First-principles data

HSE06 run on monoclinic Na4BiGaO6 (No. 5) finished: volume = 11.8 Å³ per atom
r2SCAN run on tetragonal YPt3B (No. 99) finished: volume = 15.8 Å³ per atom
r2SCAN run on tetragonal RbCu4S4 (No. 87) finished: volume = 19.0 Å³ per atom
r2SCAN run on NaIn(SeO3)2 (Pnma) finished: volume = 14.5 Å³ per atom [experiment: volume 14.25 Å³/atom (200 K, diffraction)]
r2SCAN run on Cu6Fe2SnS8 (P-4m2) finished: volume = 17.9 Å³ per atom [experiment: volume 18.22 Å³/atom (diffraction)]
r²SCAN+rVV10 run on tetragonal Rb2PbF4 (No. 139) finished: volume = 22.7 Å³ per atom
r2SCAN run on monoclinic Cs3Pb2F7 (No. 7) finished: volume = 23.6 Å³ per atom
r2SCAN run on BeTe (F-43m) finished: volume = 22.6 Å³ per atom
r2SCAN run on rhombohedral FeO(OH) (No. 160) finished: volume = 9.4 Å³ per atom [experiment: FeO(OH) (Cmc21): volume 9.32 Å³/atom (diffraction)]
r2SCAN run on Hf2PbC (P63/mmc) finished: volume = 17.9 Å³ per atom
r²SCAN+D4 run on orthorhombic GeNCl (No. 29) finished: volume = 19.7 Å³ per atom
PBEsol run on rock-salt MgSe finished: volume = 20.2 Å³ per atom
r2SCAN run on TiPN3 (Cc) finished: volume = 13.3 Å³ per atom
r²SCAN+rVV10 run on fluorite-type SrCl2 finished: volume = 28.0 Å³ per atom [experiment: volume 28.30 Å³/atom (diffraction)]
r2SCAN run on LaNiHg2 (Cmcm) finished: volume = 21.5 Å³ per atom
r²SCAN+rVV10 run on monoclinic RbAs (No. 14) finished: volume = 33.4 Å³ per atom [experiment: RbAs (P212121): volume 34.27 Å³/atom (diffraction)]
PET-MAD-S 1.6 (machine-learned potential) run on NaAlSi (P4/nmm) finished: volume = 20.6 Å³ per atom [experiment: volume 21.03 Å³/atom (diffraction)]
r²SCAN+U run on tetragonal Pb2FeVO6 (No. 107) finished: volume = 13.2 Å³ per atom
r2SCAN run on cubic HfIr2Zn (No. 225) finished: volume = 15.4 Å³ per atom
r2SCAN run on tetragonal Mn3Pt (No. 115) finished: volume = 14.6 Å³ per atom [experiment: Mn3Pt (Pm-3m): volume 14.08 Å³/atom (diffraction)]
r2SCAN run on orthorhombic TlAgTe (No. 62) finished: volume = 28.5 Å³ per atom [experiment: volume 27.44 Å³/atom (diffraction)]
PBE run on zinc-blende SiGe (F-43m) finished: volume = 22.1 Å³ per atom
r2SCAN run on tetragonal NaRhIrAs2 (No. 119) finished: volume = 19.6 Å³ per atom
LDA run on L10 AgPd finished: volume = 15.1 Å³ per atom
r2SCAN run on D024 HfPt3 (No. 194) finished: volume = 16.1 Å³ per atom [experiment: volume 15.83 Å³/atom (diffraction)]
r2SCAN run on tetragonal Sr(NH2)2 (No. 141) finished: volume = 11.8 Å³ per atom [experiment: volume 11.58 Å³/atom (diffraction)]
MACE-MPA-0 (machine-learned potential) run on CsCl-type MgRh finished: volume = 15.4 Å³ per atom [experiment: volume 14.88 Å³/atom (diffraction)]
LAK run on cubic KTaO3 finished: volume = 12.9 Å³ per atom [experiment: volume 12.69 Å³/atom (298 K, diffraction)]
r2SCAN run on monoclinic U2HfO6 (No. 11) finished: volume = 12.8 Å³ per atom
PBE run on tetragonal Tm2ScAs2 (No. 127) finished: volume = 22.0 Å³ per atom
PET-OMAD-S (machine-learned potential) run on cubic CdSe (No. 216) finished: volume = 28.1 Å³ per atom [experiment: CdSe (P63mc): volume 28.05 Å³/atom (diffraction)]
r²SCAN+rVV10 run on trigonal YC12I (No. 143) finished: volume = 12.3 Å³ per atom